Crystal  Space group  System  Theory  Result  lab value
ordered La₂Mg₀.₅Zn₂.₅  P4/mmm, #123  -  r2SCAN  energy above the hull (EAH) 71 meV atom⁻¹; cohesive energy 2.74 eV per atom; electronic density of states at the Fermi level N(E_F) 0.76 per eV per atom; unrenormalised electronic heat capacity coefficient 8.95 mJ/(mol K²); crystal density 6.08 g cm⁻³  -
La3Au2Sb3  P63/mmc  -  r2SCAN+rVV10  energy above the hull (EAH) 0.0 meV atom⁻¹; cohesive energy 4.80 eV per atom; electronic density of states at the Fermi level N(E_F) 0.07 per eV per atom; unrenormalised electronic heat capacity coefficient 1.36 mJ/(mol K²); crystal density 8.52 g cm⁻³; SOC-corrected formation energy -1.226 eV per atom  -
A-type Lu2O3  P-3m1  -  r2SCAN  constant-volume heat capacity at 50 K 23.0 J/(mol K); constant-volume heat capacity at 100 K 49.0 J/(mol K); constant-volume heat capacity at 200 K 83.5 J/(mol K); constant-volume heat capacity at 298 K 101.0 J/(mol K); constant-volume heat capacity at 600 K 117.5 J/(mol K); constant-volume heat capacity at 1000 K 122.0 J/(mol K)  Lu2O3 (Ia-3): heat capacity = 101.8 J/(mol K) (298.15 K, evaluated compilation)
Co₇Al  Fm3̄m, #225  uniaxial strain ε = -1.5% along [001]  PBEsol+DMFT  γ 82.48 mJ/(mol K²)  -
CePdSb₂  P4/nmm, #129  -  r2SCAN  energy above the hull (EAH) 0.0 meV atom⁻¹; cohesive energy 4.23 eV per atom; electronic density of states at the Fermi level N(E_F) 0.76 per eV per atom; unrenormalised electronic heat capacity coefficient 7.12 mJ/(mol K²); crystal density 8.16 g cm⁻³; SOC-corrected formation energy -0.933 eV per atom  -
Y2SiAs  Cmcm  -  r2SCAN  energy above the hull (EAH) 38 meV atom⁻¹; cohesive energy 5.27 eV per atom; electronic density of states at the Fermi level N(E_F) 0.28 per eV per atom; unrenormalised electronic heat capacity coefficient 2.68 mJ/(mol K²); crystal density 4.98 g cm⁻³  -
CuCr₄O₁₂  C2, #5  -  r2SCAN+U  energy above the hull (EAH) 106 meV atom⁻¹; electronic density of states at the Fermi level N(E_F) 0.04 per eV per atom; unrenormalised electronic heat capacity coefficient 1.5 mJ/(mol K²); crystal density 3.30 g cm⁻³  -
Heusler TaCo₂Al  -  +2% (110) biaxial strain  PBEsol+DMFT  γ 21.196 mJ/(mol K²)  -
BaSrMgSbAs  Cmc2₁, #36  -  r2SCAN+rVV10  constant-volume heat capacity at 50 K 54.5 J/(mol K); constant-volume heat capacity at 100 K 94.0 J/(mol K); constant-volume heat capacity at 200 K 115.0 J/(mol K); constant-volume heat capacity at 298 K 120.0 J/(mol K); constant-volume heat capacity at 600 K 123.5 J/(mol K); constant-volume heat capacity at 1000 K 124.5 J/(mol K)  -
Sr₃Au₄Si₄  Immm, #71  -  r2SCAN  energy above the hull (EAH) 21 meV atom⁻¹; cohesive energy 4.06 eV per atom; electronic density of states at the Fermi level N(E_F) 0.43 per eV per atom; unrenormalised electronic heat capacity coefficient 11.0 mJ/(mol K²); crystal density 7.89 g cm⁻³; SOC-corrected formation energy -0.654 eV per atom  -
ordered Ta₀.₅Nb₀.₅C  I4₁/amd, #141  (001) surface plane, 6.7-Å-thick slab  PBEsol+DMFT  γ 1.718 mJ/(mol K²)  -
HfNb₂Te₆  P3̄1m, #162  -  PBEsol+DMFT  γ 15.525 mJ/(mol K²)  -
CaNb₃O₈  Cm, #8  -  r2SCAN  entropy of lattice vibrations at 50 K 16 J/(mol K); entropy of lattice vibrations at 100 K 56 J/(mol K); entropy of lattice vibrations at 200 K 154 J/(mol K); entropy of lattice vibrations at 298 K 238 J/(mol K); entropy of lattice vibrations at 600 K 419 J/(mol K); entropy of lattice vibrations at 1000 K 565 J/(mol K)  -
Zr₂PS  R3m, #160  -  r2SCAN  energy above the hull (EAH) 100 meV atom⁻¹; cohesive energy 6.04 eV per atom; electronic density of states at the Fermi level N(E_F) 0.68 per eV per atom; unrenormalised electronic heat capacity coefficient 6.36 mJ/(mol K²); crystal density 5.53 g cm⁻³  -
Ta5Ge3  I4/mcm  -  r2SCAN  gravimetric heat capacity (T = 300 K) 0.173 J g⁻¹ K⁻¹; C_el 2.4 J/(mol K)  -
Tl₂Se₅  I4/m, #87  -  PBEsol  entropy at 298.15 K 324.38 J/(mol K)  -